DFT results

isotropic Eliashberg theory in PBEsol gives Al₂Ti₃Hf (#187) an isotropic Migdal–Eliashberg critical temperature of 1.1 K.
GGA-PBEsol predicts that Li3As (P63/mmc) (+2% uniaxial strain along [0001]) has a lowest Γ-point phonon frequency excluding acoustic modes (imaginary reported as negative) of 81.03 cm-1, a direction-averaged lattice contribution to the thermal conductivity at 300 K of 2.995 W/mK, an in-plane (⊥ c) lattice thermal conductivity at 300 K of 3.080 W/mK, a lattice thermal conductivity parallel to c (300 K) of 2.824 W/mK and a direction-averaged lattice contribution to the thermal conductivity at 300 K with every element isotopically pure of 3.005 W/mK.
HSE gives SnMoO4 (P213) a computed band gap Eg of 3.85 eV.
r2SCAN+rVV10 predicts that CaGeO₃ (#15) has a cell volume per atom of 13.9 Å³/atom. Experiment gives CaGeO3 (Pnma) a volume of 10.32 Å³/atom (diffraction).
r2SCAN+rVV10 with independent particles and r2SCAN+rVV10's gap, where absorption reaches 1 per μm predicts that InCdAsS (#160) has an absorption onset (α = 1 μm⁻¹) of 0.69 eV.
r2SCAN+rVV10 gives NbTaN₂I₂ (#25) a ΔHf of -0.95 eV atom⁻¹.
GGA-PBEsol gives Ga₃N₂Sb (#119) a ΔHf of -0.14 eV atom⁻¹.
r²SCAN gives Li2CaGeO4 (I-42m) a cell volume per atom of 10.8 Å³/atom. As measured, it has a volume of 10.89 Å³/atom (diffraction).
HSE06@PBE gives the (112̄0) B₂AsSb surface (#160) (7.2 Å thick layer) a computed smallest direct gap of 1.598 eV.
PET-OMAD-S (machine-learned potential) gives ZnO (#216) (under 1.5 GPa) a polycrystalline shear modulus in the Voigt-Reuss-Hill approximation of 37.22 GPa, an E_Hill of 103.1 GPa, an elastic stiffness constant C11 of 174.7 GPa, an elastic stiffness constant C12 of 136.9 GPa, an elastic stiffness constant C44 of 58.48 GPa and a Poisson's ratio (Hill) of 0.385. Experimentally, ZnO (P63mc) at ambient pressure has a Young's modulus of 129 GPa (approximate, value used for microwire) and a Poisson's ratio of 0.345 (isotropic average of measured elastic constants). Experimentally, ZnO (zincite, P63mc) at ambient pressure has a shear modulus of 44.2 GPa (polycrystal, 298 K, 99% dense, ultrasonic interferometry).
r2SCAN+D4 gives Sb₃AsO₂S₄ (#1) a me* of 0.44 m_e.
HSE gives SnBaS₃ (#62) a computed band gap Eg of 1.69 eV.
PBE+D3(BJ) predicts that a two-dimensional crystal of WSTe (#160) (thickness of 4 layers) has an energy of cleavage of 0.88 J/m^2.
DD-r2SCANH with spin-orbit coupling gives Mg₂SrN₂ (#194) a computed band gap Eg of 3.18 eV.
r2SCAN+rVV10 predicts that ThSnTe (I4/mmm) has a cell volume per atom of 29.4 Å³/atom.
GGA-PBE gives SnLi₇ (#166) a D_calc of 1.86 g/cm³, a cohesion energy of 2.02 eV atom⁻¹ and a D(EF) of 0.34 per eV per atom.